Calculated properties

Within r2SCAN, Mo2Ag2Cu (I4mm, tetragonal) (+1.6% [001] uniaxial strain) is found to have a frequency of the lowest Γ-point optical mode (negative values denote imaginary frequencies) of 73.62 cm^-1. Within HSE06, GaAl2N3 (Cmc21) is found to have a computed lowest direct bandgap of 4.78 eV. In experiments on GaAl2N3 (alloy, P63mc), the band gap is 4.87 eV (film, optical transmittance and reflectance). Within r2SCAN+rVV10, TlPbSnBr6 (P-31c) is found to have a Vzz at the Tl nucleus of 1.49 ×10²¹ V/m², an EFG asymmetry (Tl) of 0.34, a Vzz at the Pb nucleus of 3.77 ×10²¹ V/m², an EFG asymmetry (Pb) of 0.01, a Vzz at the Sn nucleus of -0.184 ×10²¹ V/m² and an EFG asymmetry (Sn) of 0.06. a R-3m RbPrSe2(10-14)/P-43m Cu3VSe4(110) heterostructure was studied in r2SCAN+rVV10 with HSE06 band edges (remark: 4f levels left out), where its valence band offset Ev(film) − Ev(substrate) equals -0.687 eV and its conduction band offset Ec(film) − Ec(substrate) equals 0.131 eV. Within r2SCAN, Rh3Te8 (P21212) is found to have a formation energy of -0.4 eV/atom. Mn4Co3Po (P4mm, tetragonal) was studied in r2SCAN, where its cell volume per atom equals 16 Å^3/atom. Within AM05, BaScMg (Imma) is found to have an average DOS within approximately ±0.2 eV of the Fermi level of 1.677 states/eV per atom. CaBi6O4(PO4)4 (P-1, triclinic) was studied in r2SCAN, where its dimensionless Fröhlich coupling strength for electrons equals 5.28, its electron polaron binding energy equals 283 meV and its average energy of the polar longitudinal-optic modes equals 49 meV.